Within r2SCAN and r2SCAN+rVV10, Sc2CdSe4 (No. 227) is found to have an electronic permittivity of 7.61, an ionic permittivity of 7.90, a refractive index of 2.76, a birefringence of 0.000, a reflectance below the gap of 0.219 and an electronic polarisability of 29.1 Å³ per formula unit. Within r2SCAN + spin-orbit coupling, AgSbS (Pnma) (remark: The undoped crystal's own electrons and holes change the coefficient by 10 μV/K or more up to 10¹⁸ per cm³ at 300 K, up to 10¹⁹ at 600 K and up to 10²⁰ at 900 K, and the second set's often at heavier doping and lower temperature too. Those values, of which some even have their sign reversed, hang on the gap, and on giving electrons and holes the same relaxation time. r2SCAN usually makes a gap too narrow) is found to have a undoped carriers of each sign (300 K) of 1.1e+17 per cm³, a undoped carriers of each sign (600 K) of 4.2e+18 per cm³ and a undoped carriers of each sign (900 K) of 2e+19 per cm³. Within r2SCAN meta-GGA, V2AuPdS4 (No. 164) is found to have a hydrostatic bulk modulus of 67.9 GPa. PtAg2 (Immm) was studied in r2SCAN meta-GGA, where its net magnetic moment equals 0.00 μB per atom. Within r2SCAN meta-GGA, GaNi4Ge (No. 26) is found to have a permittivity at 633 nm (ε1) of -5.7 and a permittivity at 633 nm (ε2) of 17. InP (100) with a KMnF3 (100) overlayer was studied in r2SCAN+rVV10, where its work of separation equals 0.818 J/m², its shortest distance across equals 2.22 Å and its interface dipole equals -0.531 eV. Within r2SCAN meta-GGA, quaternary Heusler CoFeMnSi is found to have a reflectance (450 nm) of 54 %, a reflectance (550 nm) of 44 %, a reflectance (633 nm) of 45 % and a reflectance (650 nm) of 45 %. Within SG4, ZnTe (zinc telluride) (No. 181) (-2% biaxial strain in the (10-10) plane) is found to have a volume of 24.4 Å³ per atom. In experiments on unstrained ZnTe (F-43m), the volume is 28.22 Å³/atom (diffraction).